Simulation summary

With RPBE, we obtain for the (110) surface of AcRhSi (space group P213) (remark: on (110), nearest to Rh and Si) a barrier to splitting gaseous N2 in RPBE of 0.97 eV, a barrier to splitting adsorbed N2 in RPBE of 1.35 eV, a transition-state energy for splitting N2 in RPBE of 0.97 eV and an energy of N2's fragments side by side in RPBE of -0.16 eV.

Calculations on BN (space group F-43m) (at 5 GPa) with GW (G0W0 from PBE) yield a calculated band gap of 6.07 eV. In the lab, BN (cubic, F-43m) at ambient pressure shows a band gap of 6.1 eV (single crystal, indirect, absorption onset, reflectance and transmittance).

Calculations on Gd2MnTe4 (gadolinium manganese telluride) (space group No. 227) with r2SCAN yield a density of 5.94 g/cm³, an energy above competing phases of 22 meV/atom and a cohesive energy of 4.24 eV/atom.

Calculations on a 2D form of ordered InSe0.75S0.25 (space group No. 12) (1 monolayer) with r²SCAN+D3(BJ) yield a cleavage energy of 0.25 J/m².

With r²SCAN, from the Fermi surface, we obtain for LiCaGe (lithium calcium germanide) (space group No. 62) a mean plasma frequency of 2.87 eV.

Calculations on rock-salt LiCl (space group Fm-3m) with PBEsol yield a volume of 16.2 Å³ per atom. As measured, LiCl (Fm-3m) has a volume of 17.00 Å³/atom (diffraction).

Calculations on intermetallic Ti2IrAu (space group No. 225) with r2SCAN yield an energy of formation of -0.54 eV per atom.

Calculations on CsCl-type AlIr (at 2.5 GPa) with PBE (remark: without LO-TO splitting) yield a top optical phonon of 286 cm⁻¹.

Calculations on LiMg4InSn (space group P4/mmm) with PBEsol yield an energy of formation of -0.17 eV per atom.

With PBE, we obtain for Mn2La3As2F7 (space group No. 44) a calculated band gap of 0.58 eV.

With r2SCAN, we obtain for Pb2ThO4 (lead thorium oxide) (space group No. 139) an electronic permittivity by r2SCAN of 5.51.

Calculations on uranyl dichloride (UO2Cl2) (space group No. 62) with r2SCAN yield a volume of 21.6 Å³ per atom. In the lab, it shows a volume of 20.99 Å³/atom (diffraction).

With the Bethe-Salpeter equation (on r²SCAN's bands), we obtain for VNa3OS3 (space group No. 36) (gap: G0W0) a binding energy of the lowest singlet exciton by the Bethe-Salpeter equation of 1.498 eV and a height of the lowest singlet exciton above the lowest triplet of 352.8 meV.

With r2SCAN, we obtain for SrCuF4 (space group Cmc21) a spin polarisation of a current along its best direction of 0.0 %, a largest altermagnetic splitting of 0.00 eV, a mean altermagnetic splitting of 0.000 eV and a lead of the best altermagnetic order over the best other of -19.3 meV per magnetic atom.

With r2SCAN, we obtain for intermetallic Fe2Ir (space group No. 63) a net moment of 2.34 μB per atom.

Calculations on bismuthyl fluoride (BiOF) (space group No. 215) with PBEsol yield an energy of formation of -1.81 eV per atom.